First-principles data

## ordered GeSe$_{0.5}$S$_{0.5}$ (Pmc2$_{1}$), (110) surface plane, outermost layer SeS, subsurface Ge
r2SCAN+rVV10 results
surface formation energy: 0.49 J m⁻²

## SnPtS3Se (Cm), Sb substituting for Se (next to 3 Sn), 1 in 6
r2SCAN+D3(BJ) results
substitutional energy: 2.05 eV

## Ba2ScSi2O7Br (P4bm)
HSE06 hybrid DFT results
computed VBM–CBM gap: 5.92 eV

## Zr$_{3}$TaN$_{4}$ (R$\bar{3}$m)
r2SCAN meta-GGA results
formation energy per atom: -1.71 eV per atom

## ZrBi$_{2}$ (Pnnm)
r2SCAN+rVV10 results
average Bader volume per Zr atom: 16.9 Å³
average Bader volume per Bi atom: 31.8 Å³

## amorphous Ta84Te16 oxide
r2SCAN with HSE06's shift results
remark: a learned potential made the glass
computed Tauc gap: 4.299 eV
refractive index at a wavelength of 633 nm: 2.123

## InTiSe$_{2}$ (P$\bar{6}$m2)
r2SCAN meta-GGA results
real permittivity ε′ at 633 nm: 2.0
imaginary part of the dielectric constant at a wavelength of 633 nm: 12

## LaGaSn (Cc)
r2SCAN meta-GGA results
shortest Ga–Sn bond length: 2.66 angstrom
shortest La–Ga bond length: 3.11 angstrom

## HP1-SiS$_{2}$
PBEsol0 results
computed lowest direct bandgap: 5.149 eV

## Mg$_{3}$Ga$_{2}$O$_{6}$ (R3m)
G0W0+BSE results
refractive index n at 589 nm with electron-hole interaction: 1.839

## Ti$_{3}$W$_{2}$V (P4/mmm)
SevenNet-0 (machine-learned potential) results
remark: not the ground state; without LO-TO splitting
ω$_{max}$(Γ): 263 cm⁻¹

## beta-AgI (P6$_{3}$mc)
revPBE results
length of lattice vector a: 4.769 angstrom
cell length c: 7.802 angstrom
lab value: a = 4.58, c = 7.49 Å (hexagonal, X-ray diffraction)

## Co$_{5}$Rh (Cmmm)
r2SCAN meta-GGA results
450 nm reflectance: 62 %
550 nm reflectance: 65 %
633 nm reflectance: 64 %
650 nm reflectance: 64 %

## ZrTe$_{2}$ (P6$_{3}$mc)
r2SCAN+rVV10 results
computed VBM–CBM gap: 0.00 eV

## PbSiO3 (P2/c)
r2SCAN0, of the electrons alone, at long wavelengths results
birefringence: 0.015
index of refraction: 1.843
lab value: size of the birefringence 0.021 (alamosite, single crystal, at 589 nm), refractive index 1.947 (at 589 nm, least principal value)

## MgAl2Se4 (P-42m)
PET-MAD-S 1.6+D3(BJ) (machine-learned potential) results
bulk modulus B$_{0}$: 46 GPa

## amorphous Hf42Al25La21Zr12 oxide
r2SCAN+rVV10 results
remark: a learned potential made the glass
mean Born effective charge of aluminum: 2.93 e
mean Born effective charge of hafnium: 4.80 e
mean Born effective charge of lanthanum: 4.20 e
mean Born effective charge of oxygen: -2.38 e
mean Born effective charge of zirconium: 4.92 e

## Li$_{2}$(OH)I (Pnma)
r2SCAN meta-GGA results
valence-band separation E$_{v1}$ − E$_{v2}$: 0.00 eV

## AgPdInF$_{6}$ (P4$_{2}$nm)
r2SCAN meta-GGA results
m*$_{DOS}$ (electrons): 12 m_0
effective density of states in the conduction band at 300 K: 1.1e+21 cm⁻³
ΔE to next CB (same spin): 0.00 eV
valence-band hole effective mass: 9.8 m_0
density-of-states mass m$_{d}$* for holes: 18 m_0
N$_{V}$ (300 K): 2e+21 cm⁻³

## Li$_{15}$Nb$_{16}$O$_{48}$ (R3)
r2SCAN meta-GGA results
average Bader volume per Li atom: 3.1 Å³
average Bader volume per Nb atom: 9.1 Å³
average Bader volume per O atom: 13.7 Å³

## TaO$_{2}$ (I4$_{1}$/a)
HSE06+SOC results
σ/τ at zero doping and T = 600 K: 0.00045 ×10¹⁸ per Ω m s
σ/τ at zero doping and T = 900 K: 0.025 ×10¹⁸ per Ω m s

## SrMgCu (C2/m)
r2SCAN meta-GGA results
strontium electric field gradient (V$_{zz}$): -3.26 ×10²¹ V/m²
(V$_{xx}$ − V$_{yy}$)/V$_{zz}$ at the Sr site: 0.33
absolute value of the nuclear quadrupole coupling constant of strontium: 24.1 MHz
position of the highest-frequency peak in the strontium NQR spectrum: 3.98 MHz
magnesium electric field gradient (V$_{zz}$): 1.20 ×10²¹ V/m²
(V$_{xx}$ − V$_{yy}$)/V$_{zz}$ at the Mg site: 0.80

## NpO$_{2}$Br$_{2}$ (I4/mmm), 237Np Mössbauer spectrum
r2SCAN+rVV10 results
Np isomer shift relative to NpAl$_{2}$: -52 mm/s

## Fe$_{2}$W$_{2}$MoO$_{12}$ (P2$_{1}$/c)
r2SCAN+U results
bulk modulus B$_{0}$: 19 GPa

## Y$_{5}$Rh$_{4}$Au (P4/mmm)
r2SCAN meta-GGA results
shortest Y–Rh bond length: 2.95 angstrom
shortest Y–Au bond length: 3.10 angstrom

## Nb5Te2 (I4/mmm), -2% biaxial strain in the (001) plane
r2SCAN+D3(BJ) results
density of states within about 0.2 eV of the Fermi energy: 0.809 states/eV per atom
E$_{strain}$: 12.89 meV per atom
half-trace of the in-plane stress tensor (compression negative): -4.684 GPa

## C8H8BrN3O2S (P-1)
r2SCAN+rVV10 results
N 2p electron count per atom (filled states): 3.7
normalized first moment of the occupied N 2p projected density of states about the VBM: -6.30 eV
S 3p electron count per atom (filled states): 4.4
normalized first moment of the occupied S 3p projected density of states about the VBM: -1.69 eV
Br 4p electron count per atom (filled states): 5.0
normalized first moment of the occupied Br 4p projected density of states about the VBM: -2.29 eV

## LaY$_{2}$Li$_{3}$ (P4/mmm)
r2SCAN meta-GGA results
length of lattice vector a: 3.769 angstrom
cell length c: 11.59 angstrom
ρ: 3.405 g/cm³
⟨d$_{NN}$⟩: 3.271 angstrom
mean nearest-neighbour (NN) distance of lithium for a coordination number of 13: 3.472 angstrom

## CdGa$_{4}$As$_{4}$Se (R3m), (11$\bar{2}$0) surface plane, outermost layer CdGa$_{4}$As$_{4}$Se, subsurface CdGa$_{4}$As$_{4}$Se, from the bulk band edges
HSE06 hybrid DFT results
E$_{vac}$ − E$_{CBM}$: 4.25 eV

## Rh$_{4}$ZnAl$_{5}$ (P4/mmm)
r2SCAN meta-GGA results
zinc electric field gradient (V$_{zz}$): -0.46 ×10²¹ V/m²
(V$_{xx}$ − V$_{yy}$)/V$_{zz}$ at the Zn site: 0.00
absolute value of the nuclear quadrupole coupling constant of zinc: 1.35 MHz
position of the highest-frequency peak in the zinc NQR spectrum: 0.404 MHz

## Ti2AlO (P63/mmc)
r2SCAN+rVV10 results
bulk modulus B$_{0}$: 171 GPa

## Sr$_{2}$RuCdO$_{6}$ (C2/m)
GGA-PBEsol results
remark: without LO-TO splitting
ω$_{max}$(Γ): 715 cm⁻¹